Compound, Space group, Case, Theory, Remark, Result, expt.
Ag2CdZn, #123, -, r²SCAN, -, ρ 9.56 g/cm^3; energy relative to competing phases 9 meV per atom; energy of cohesion 2.12 eV atom⁻¹; N(EF) 0.23 per eV per atom, -
Ti6IrSn, #200, -, r²SCAN, -, N_3d(EF) of Ti in states/(eV·Ti atom) 1.23; N_5d(EF) of Ir in states/(eV·Ir atom) 0.30; N_5s(EF) of Sn in states/(eV·Sn atom) 0.013; N_5p(EF) of Sn in states/(eV·Sn atom) 0.15, -
Mo on AlN(000-1), -, -, r²SCAN with HSE06 band edges, this method failed its lab check, n-type Schottky barrier height 2.62 eV; p-type Schottky barrier height 2.99 eV, -
monoclinic ZrO2, -, point defect Mg_i, r²SCAN with HSE06 band edges, further charges may be stable, "zero-phonon line for hole capture in charge state +1 4.38 eV; reorganization energy for hole capture by the q = +1 defect 0.84 eV; avg. phonon energy (h⁺ capture at q = +1) 69 meV; S (Huang–Rhys, lower bound) for h⁺ capture at q = +1 12.3; classical barrier for nonradiative hole capture in charge state +1 3.72 eV; luminescence band maximum for radiative capture of a hole by the defect with charge +1 3.54 eV", -
Sr3ZrSe5, Cmcm, -, r²SCAN, -, magnetic moment per atom 0.00 μB per atom, -
Tl2UO2(TeO3)2, #14, -, r²SCAN+rVV10, -, convex hull distance ΔE_hull 0.0 meV per atom; energy of cohesion 4.73 eV atom⁻¹; ρ 7.46 g/cm^3; SOC-corrected formation energy -1.746 eV atom⁻¹, -
MgZnTe2, #156, holes, r²SCAN with spin–orbit coupling, -, max. power factor/τ (T = 300 K) 5.7 ×10¹⁰ W/(m K² s); max. power factor/τ (T = 600 K) 17 ×10¹⁰ W/(m K² s); max. power factor/τ (T = 900 K) 28 ×10¹⁰ W/(m K² s), -
LiO, #136, under uniaxial strain of +0.8% in the [100] direction, HSE06, -, volume per atom 9.7 Å³/atom, unstrained LiO (P63/mmc): volume 8.47 Å³/atom (diffraction)
NbTaFeP (Nb fraction 0.25), #62, random alloy, r²SCAN, -, volume per atom 12.5 Å³/atom, -
Ba2PtO3, #71, -, r²SCAN, -, "B/G 2.04; vl 4.53 km s⁻¹; shear-wave speed cs 2.47 km s⁻¹; average sound speed v_avg 2.75 km s⁻¹; Debye temperature θD 315 K; κL,min 0.78 W/m·K", -
RbK2HgF6, #14, -, r²SCAN, -, Hg spin moment magnitude (with SOC) 0.34 Bohr magnetons, -
La2CoCu, #11, -, r²SCAN, -, compression modulus 43 GPa, -
NbWMo4, #65, -, r²SCAN, -, formation enthalpy -0.07 eV atom⁻¹, -
HfRuIrGa, #216, -, r²SCAN, -, average QTAIM atomic volume of Hf 11.5 Å³; average QTAIM atomic volume of Ru 17.3 Å³; average QTAIM atomic volume of Ir 20.5 Å³; average QTAIM atomic volume of Ga 11.8 Å³, -
SrNi2Sn2, #12, -, r²SCAN, -, interband ε2 at 3 eV 8.5; interband ε2 at 5 eV 6.6, -
orthorhombic SiP, -, -, r²SCAN+rVV10 and r²SCAN, -, centre of the most intense infrared absorption band 470 1/cm; IR intensity of the most intense mode 185 km/mol; sum of infrared (IR) band intensities 384 km/mol; highest LO frequency of the IR-active modes 553 1/cm, -